## TiTa2Sb [P42/mmc]
PBEsol+DMFT results
electronic heat capacity coefficient: 11.808 mJ/(mol K²)

## Bi2RhMg6 [P-62m]
r2SCAN meta-GGA results
energy above the convex hull: 42 meV per atom
cohesive energy: 2.54 eV per atom
N(EF): 0.41 per eV per atom
unrenormalised electronic heat capacity coefficient: 8.82 mJ/(mol K²)
calculated density: 5.39 g/cc
formation energy per atom including spin-orbit coupling: -0.283 eV per atom

## PtMn3 [Pm-3m]
PBEsol+DMFT results
remark: not the ground state
electronic heat capacity coefficient: 60.48 mJ/(mol K²)

## VWSiGe3 [Amm2]
PBEsol+DMFT results
electronic heat capacity coefficient: 5.988 mJ/(mol K²)

## Ag9In4 with 6/16 substitution of In atoms by Sn
r2SCAN meta-GGA results
relative volume of formation: -5.19 %
enthalpy of formation: -0.0183 eV/atom
formation energy relative to competing phases: 0.022 eV/atom

## Ga4Fe3 [C2/m]
r2SCAN meta-GGA results
energy above the convex hull: 0.0 meV per atom
cohesive energy: 3.73 eV per atom
N(EF): 0.35 per eV per atom
unrenormalised electronic heat capacity coefficient: 5.81 mJ/(mol K²)
calculated density: 7.73 g/cc
experiment: Sommerfeld coefficient 25.62 mJ/(mol K²) (at low temperatures, from the heat capacity, on single crystals), density 7.58 g/cm³ (Ga4Fe3 type, monoclinic, direct density measurement)

## TiWSiGe3 [C2], (100) slab, 10.5 Å thick film
PBEsol+DMFT results
electronic heat capacity coefficient: 8.058 mJ/(mol K²)

## Ba2ZrTiO6 [Fm-3m]
r2SCAN meta-GGA results
equilibrium volume at room temperature: 13.92 Å^3/atom
crystal density (300 K): 6.08 g/cc
static-lattice bulk modulus: 172 GPa
bulk modulus (0 K): 168 GPa
bulk modulus (300 K): 164 GPa
Cp(300 K): 211 J/(mol K)

## Sc4SiC2Sb [P-6m2]
r2SCAN meta-GGA results
energy above the convex hull: 61 meV per atom
cohesive energy: 5.57 eV per atom
N(EF): 0.27 per eV per atom
unrenormalised electronic heat capacity coefficient: 5.12 mJ/(mol K²)
calculated density: 4.27 g/cc
formation energy per atom including spin-orbit coupling: -0.754 eV per atom

## CuBS2 [P21]
r2SCAN meta-GGA results
heat capacity at constant volume (50 K): 18.4 J/(mol K)
heat capacity at constant volume (100 K): 40.8 J/(mol K)
heat capacity at constant volume (200 K): 66.4 J/(mol K)
heat capacity at constant volume (298 K): 78.8 J/(mol K)
heat capacity at constant volume (600 K): 92.8 J/(mol K)
heat capacity at constant volume (1000 K): 97.2 J/(mol K)

## glassy 92.5TiO2-7.5La2O3 (mol%)
r2SCAN+rVV10 results
remark: a learned potential made the glass
lattice vibrational entropy at room temperature: 2.16 k_B per atom
vibrational zero-point energy: 72.1 meV per atom

## ZnFe4Ta2Si [P4/mmm]
r2SCAN+rVV10, quasi-harmonic to first order, at constant pressure, with the electrons' part, if any results
r2SCAN isobaric heat capacity at room temperature: 179.2 J/(mol K)

## Ir3Mn [Cmmm]
r2SCAN meta-GGA results
energy above the convex hull: 10 meV per atom
cohesive energy: 6.39 eV per atom
N(EF): 0.89 per eV per atom
unrenormalised electronic heat capacity coefficient: 8.36 mJ/(mol K²)
calculated density: 18.71 g/cc
formation energy per atom including spin-orbit coupling: -0.249 eV per atom

## Al3PtRh2 [P4/mmm]
PBEsol+DMFT results
electronic heat capacity coefficient: 7.764 mJ/(mol K²)

## Ir4Ge5 [P21/m]
r2SCAN meta-GGA results
energy above the convex hull: 53 meV per atom
cohesive energy: 5.62 eV per atom
N(EF): 0.16 per eV per atom
unrenormalised electronic heat capacity coefficient: 3.42 mJ/(mol K²)
calculated density: 13.14 g/cc
formation energy per atom including spin-orbit coupling: -0.279 eV per atom

## VScLa2S6 [P2_1/c]
r2SCAN meta-GGA results
heat capacity at constant volume (50 K): 56 J/(mol K)
heat capacity at constant volume (100 K): 136 J/(mol K)
heat capacity at constant volume (200 K): 208 J/(mol K)
heat capacity at constant volume (298 K): 229 J/(mol K)
heat capacity at constant volume (600 K): 244 J/(mol K)
heat capacity at constant volume (1000 K): 247 J/(mol K)

## BaYMg2 [P4/mmm]
r2SCAN meta-GGA results
energy above the convex hull: 44 meV per atom
cohesive energy: 2.44 eV per atom
N(EF): 0.86 per eV per atom
unrenormalised electronic heat capacity coefficient: 8.16 mJ/(mol K²)
calculated density: 3.37 g/cc

## vanadium disulfide (VS2) [R3m], at 0.5 GPa
PBEsol+DMFT results
electronic heat capacity coefficient: 11.139 mJ/(mol K²)

## Al3La2Si4 [Cmce]
r2SCAN meta-GGA results
energy above the convex hull: 78 meV per atom
cohesive energy: 4.57 eV per atom
N(EF): 0.31 per eV per atom
unrenormalised electronic heat capacity coefficient: 6.57 mJ/(mol K²)
calculated density: 4.39 g/cc

## Sc6CuP2 [P-62m]
r2SCAN meta-GGA results
energy above the convex hull: 59 meV per atom
cohesive energy: 4.67 eV per atom
N(EF): 0.55 per eV per atom
unrenormalised electronic heat capacity coefficient: 11.61 mJ/(mol K²)
calculated density: 3.80 g/cc

## Zr2CSb [R-3m]
r2SCAN meta-GGA results
energy above the convex hull: 84 meV per atom
cohesive energy: 6.22 eV per atom
N(EF): 0.51 per eV per atom
unrenormalised electronic heat capacity coefficient: 4.76 mJ/(mol K²)
calculated density: 7.19 g/cc
formation energy per atom including spin-orbit coupling: -0.835 eV per atom

## Ni5Co [P2/m], (001) slab, 6.0 Å thick film
PBEsol+DMFT results
electronic heat capacity coefficient: 195.24 mJ/(mol K²)

## Cu3Ca2Ge5 [Ibam]
r2SCAN meta-GGA results
energy above the convex hull: 56 meV per atom
cohesive energy: 3.86 eV per atom
N(EF): 0.23 per eV per atom
unrenormalised electronic heat capacity coefficient: 5.4 mJ/(mol K²)
calculated density: 5.88 g/cc

## Sn2CuCa [P2_1/m]
r2SCAN meta-GGA results
energy above the convex hull: 20 meV per atom
cohesive energy: 3.52 eV per atom
N(EF): 0.27 per eV per atom
unrenormalised electronic heat capacity coefficient: 2.48 mJ/(mol K²)
calculated density: 5.92 g/cc
formation energy per atom including spin-orbit coupling: -0.397 eV per atom